Calculated properties

Na₂TiO₃ [C2/c] by HSE06 => calculated smallest direct gap 5.33 eV, ρ 2.94 g cm⁻³ [lab value: Na2TiO3 (phase not stated): density = 3.19 g/cm³]
Ta₃O₇F [Cmmm] by r2SCAN => ρ 8.36 g cm⁻³, signed distance to the hull of all other phases (positive above) 62 meV per atom, cohesive energy 7.16 eV atom⁻¹
rocksalt lead monoselenide [Fm3̄m] by PBE => mean atomic volume 30.0 Å3/atom [lab value: volume = 28.71 Å³/atom (diffraction)]
Ca₃NSb [Pm3̄m], uniaxial [001] strain of +3.6% by MACE-MPA-0 (machine-learned potential) => mean atomic volume 23.5 Å3/atom [lab value: unstrained Ca3NSb (Pm-3m): volume = 22.87 Å³/atom (diffraction)]
lead(II) hydride (PbH₂) [P4₂/mnm] by r2SCAN => electronic density of states near the Fermi level (within about 0.2 eV) 0.136 states/eV per atom
PtNiSi [I4̄m2] by PBEsol => lowest zone-center optical phonon frequency (negative if imaginary) 205.2 cm⁻¹
nickel(II) perrhenate (NiRe₂O₈) [C2/m] by r²SCAN+U+rVV10 => site magnetic moment (max.) 1.72 μ_B, magnetization 0.15 T, magnetic energy difference ΔE = E_other − E_FM (lowest-energy other order) 2 meV per magnetic atom
CaAlSiH [P3m1] by revPBE+D3(BJ) (remark: doubtful: the gap is so narrow that the bands may be inverted) => harmonic mean of the directional hole effective masses 0.255 m0
NaCl-type strontium monoselenide, uniaxially strained by +1.5% along [001], zero transverse strain by PBE => harmonic mean of the directional hole effective masses 0.425 m0, E(ε) − E(0) 2.002 meV per atom, σ (uniaxial, tension positive) 1.312 GPa
KNaMn₂O₄ [P2₁/m] by r²SCAN+U+rVV10 => magnetization M 0.00 μB/atom
Y3PbC [Pm-3m] by SCAN => electronic density of states near the Fermi level (within about 0.2 eV) 0.457 states/eV per atom
Rh2PbBi3 [Pm] by r2SCAN => ρ 11.66 g cm⁻³, signed distance to the hull of all other phases (positive above) 30 meV per atom, cohesive energy 3.59 eV atom⁻¹, DOS(E_F) 0.52 per eV per atom
LiNi2CuB2 [P6222] by r2SCAN => formation enthalpy -0.29 eV atom⁻¹
LiBeSi [P6₃/mmc] by PBEsol => ρ 1.98 g cm⁻³, DOS(E_F) 0.22 per eV per atom
dipotassium tetrafluoroberyllate (K₂BeF₄) [I4̄] by HSE06 => calculated smallest direct gap 8.29 eV, ρ 2.07 g cm⁻³, signed distance to the hull of all other phases (positive above) 107 meV per atom
CaMgV₂O₄ [R3̄m] by r2SCAN => ρ 4.54 g cm⁻³, signed distance to the hull of all other phases (positive above) 57 meV per atom, cohesive energy 5.69 eV atom⁻¹
Tl₄(CO₃)F₂ [Cm] by r2SCAN => formation enthalpy -1.43 eV atom⁻¹
TiSiC₂ [P3m1] by PBEsol => incompressibility 180 GPa
K2SnGeF6 [Pm] by rev-vdW-DF2 => ρ 3.29 g cm⁻³
manganese(III) bromide (MnBr₃) [P1̄] by r²SCAN+rVV10 => ρ 4.48 g cm⁻³, signed distance to the hull of all other phases (positive above) -29 meV per atom, cohesive energy 2.92 eV atom⁻¹
wurtzite AlN [P63mc] by PBEsol (remark: without LO-TO splitting) => highest phonon wavenumber at q = 0 (without LO–TO splitting) 718 cm⁻¹ [lab value: AlN (F-43m): highest zone-centre phonon = 646 cm⁻¹ (film, infrared spectroscopic ellipsometry)]
RuCu [P-6m2] by PBEsol => lowest zone-center optical phonon frequency (negative if imaginary) 127.0 cm⁻¹, phonon-limited basal-plane resistivity at 300 K 12.97 micro-ohm cm, phonon-induced electrical resistivity in the c direction at 300 K 17.93 micro-ohm cm, EPC constant λ 0.638, electronic mean free path ℓ at 300 K 3.706 nm
copper monoiodide (CuI) [P3m1], isolated sheet, 2-layer stack by PBE+D3(BJ) => cleavage energy E_cl 0.34 J/m²
Ca3PbTe4 [Pm-3m] by PBEsol (remark: doubtful) => static dielectric constant ε_0 24.6
3C-SiC [F-43m], +1% uniaxial strain along [001] by GFN1-xTB (tight binding) (remark: doubtful) => harmonic mean of the directional hole effective masses 0.724 m0 [lab value: unstrained SiC (3C, F-43m): hole mass = 0.45 m_e]
Sc₃TiN₄ [Pm3̄m], uniaxial [111] strain of +2% by SevenNet-0 (machine-learned potential) => E(ε) − E(0) 3.390 meV per atom, σ (uniaxial, tension positive) 5.107 GPa
red copper oxide (Cu₂O) [Pn3̄m], under 4 GPa by r2SCAN => calculated E_g^dir 0.839 eV [lab value: Cu2O (Pn-3m) at ambient pressure: band gap = 2.17 eV (0 K)]
Ca₂BeAs₂ [Ibam], temperature: 300, grain: 50 by Boltzmann equation in PET-MAD, on a structure that the potential relaxed and DFT didn't => wave-like tunneling fraction of κ_L at 300 K from the Boltzmann transport equation with a machine learning potential 4 %, τ_4ph⁻¹/τ_tot⁻¹ for heat-carrying phonons at T = 300 K (machine-learned potential, Boltzmann equation) 10 %, phonon MFP at 50% of cumulative κ_L at 300 K from the Boltzmann transport equation with an MLIP 18.9 nm, orientationally averaged lattice thermal conductivity κ_lat with grain-boundary scattering (d = 50 nm, T = 300 K, ML potential, BTE) 2.68 W/(m K)
Cu₃TaTeSe₃ [R3m] by HSE06 => calculated smallest direct gap 2.73 eV
Hf3TiSn2B4 [P3m1] by PBEsol => formation enthalpy -0.83 eV atom⁻¹
Sr₂GeC₃H₂ [R3̄m] by r2SCAN => magnetization M 0.00 μB/atom
Chevrel-phase BaMo₆S₈ by r2SCAN => formation enthalpy -1.06 eV atom⁻¹